Simulation summary

At the DFT-r2SCAN level, MnPtSi [Pnma] shows a volumetric mass density of 10.63 g/cm^3, a ΔE vs. competing phases of -64 meV/atom, an E_coh per atom of 5.19 eV atom⁻¹ and a DOS(E_F) of 0.40 per eV per atom. According to DFT-PBEsol, the neutral B vacancy (9-fold site) in BRuSc [P31m, trigonal] (27-atom simulation cell) has a mean outward relaxation of the nearest neighbours around the defect of 0.031 Å and a largest atomic shift in the host crystal of 0.066 Å. According to r2SCAN+rVV10, Cl2HNa [R-3m, rhombohedral] has a volumetric mass density of 1.78 g/cm^3 and an E_coh per atom of 2.88 eV atom⁻¹. At the DFT-PBEsol level, NSc2Se [P4/mmm, tetragonal] (remark: doubtful) shows a density of electronic states g(E) within roughly 0.4 eV on either side of the Fermi level of 0.299 states/eV per atom. At the DFT-HSE06 level, I2InTl [Amm2, orthorhombic] shows a calculated minimum direct band gap of 1.97 eV. At the PET-OMAD-S+D3(BJ) (machine-learned potential) level, a two-dimensional crystal of STeW [P-3m1, trigonal] (1 monolayer) shows a cleavage energy of 0.9 J m-2. At the PBEsol+D3(BJ) level, α-B [R-3m, rhombohedral] (biaxially strained by -0.8% in the (10-10) plane) shows a m_h* (harmonic average over directions) of 0.277 m0. As measured, unstrained B (β-rhombohedral, R-3m) has a hole mass of 1.8 m_e. At the PET-OMAD-S (machine-learned potential) level, CsRbCl2 [P4/mmm] shows a Hill-averaged shear modulus G_H of 7.27 GPa, an E_VRH of 18.66 GPa, a Γ-point frequency of the computational cell's topmost phonon branch of 127.1 cm-1, a ΔE_mix vs. Fm-3m RbCl and Fm-3m CsCl of 10.48 meV/atom, a ν_VRH of 0.284 and an isotropic aggregate V_P of 2.769 km s⁻¹. According to DFT-PBEsol, wurtzite ZnS [P63mc] (+2% biaxial strain in the (0001) plane) has an ε_⊥ (normal to the (0001) plane) of -1.215 %. At the DFT-PBEsol level, RhGa [P213] (remark: without LO-TO splitting) shows a highest Γ-point phonon frequency of 262 cm-1. At the r2SCAN+D3(BJ) level, a two-dimensional crystal of F4Sn [I4/mmm, tetragonal] (thickness of 4 layers) shows a cleavage energy of 0.5 J m-2. According to DFT-r2SCAN, BiO7Sm3 [Amm2, orthorhombic] has an E_form of -2.9 eV atom⁻¹. According to DFT-r2SCAN, KNa2CuO2 [I4mm] has a volumetric mass density of 2.98 g/cm^3 and an E_coh per atom of 3.33 eV atom⁻¹. At the r2SCAN+D3(BJ) level, a sheet of BiSb3S3Te3 [Cm] (1 layer) shows a cleavage energy of 0.3 J m-2. At the r2SCAN+rVV10 level, BaMgSn [P4/nmm, tetragonal] shows an E_form of -0.7 eV atom⁻¹. According to Boltzmann equation in PET-MAD, on a structure that the potential relaxed and DFT didn't, GeS3Sr [P21/c, monoclinic] (temperature: 300) has a mean LTC at room temperature (phonon Boltzmann equation, machine-learned force field) of 0.52 W/(m·K), a maximum directional lattice thermal conductivity κ_lat at room temperature (BTE with MLIP force constants) of 0.65 W/(m·K), a min. principal κ_L (300 K, BTE, MLIP) of 0.35 W/(m·K), a lattice thermal conductivity anisotropy ratio κ_max/κ_min at room temperature (BTE, machine-learned potential) of 1.86, an orientation-averaged phonon thermal conductivity at room temperature excluding phonon-isotope scattering (BTE with MLIP force constants) of 0.53 W/(m·K) and a mean ratio of phonon linewidth to phonon frequency at room temperature from the Boltzmann equation with MLIP force constants of 6.0 %. According to DFT-r2SCAN, AlLaPt [I41md, tetragonal] (remark: the magnetic order is undecided) has a maximum local magnetic moment of 0.04 Bohr magnetons, a saturation magnetization of 0.03 T, an absolute value of the spin polarization at E_F of 11 % and a magnetic energy difference ΔE = E_other − E_FM (lowest-energy other order) of 2.3 meV per magnetic atom. According to DFT-r2SCAN, BrKO3 [R3m, rhombohedral] has a piezoelectric d coefficient for hydrostatic loading of 32.3 pC/N, a minimum principal converse piezoelectric coefficient d with the field along the polar axis of -6.2 pC/N, a maximum shear piezoelectric coefficient of 36.9 pC/N and a largest squared coupling factor of the thickness-shear mode of 15.0 %. At the DFT-r2SCAN level, Ba8Hf7TiO24 [Amm2] shows a magnetic moment of 0.0 μB/atom. At the DFT-PBEsol level, TiWCN [P4/mmm] shows an average volume per atom of 10 Å³/atom. At the DFT-PBEsol level, Ir3V [Pm-3m, cubic] shows an average volume per atom of 14 Å³/atom. In experiments on it, the volume is 13.83 Å³/atom (diffraction). At the DFT-HSE06 level, AsHgO3 [P-31m, trigonal] shows a calculated minimum direct band gap of 2.92 eV. According to DFT-PBE, beta-Si3N4 [P63/m] (started as P63/m) has an ε(0) of 8. As measured, Si3N4 (P63/m) has a static permittivity of 9.12 (β, at 10 GHz). At the DFT-PBE level, Rh3Ti [P63/mmc, hexagonal] shows a calculated bandgap of 0.0 eV. As measured, Rh3Ti (Pm-3m) has a band gap of 0 eV (a metal, no gap).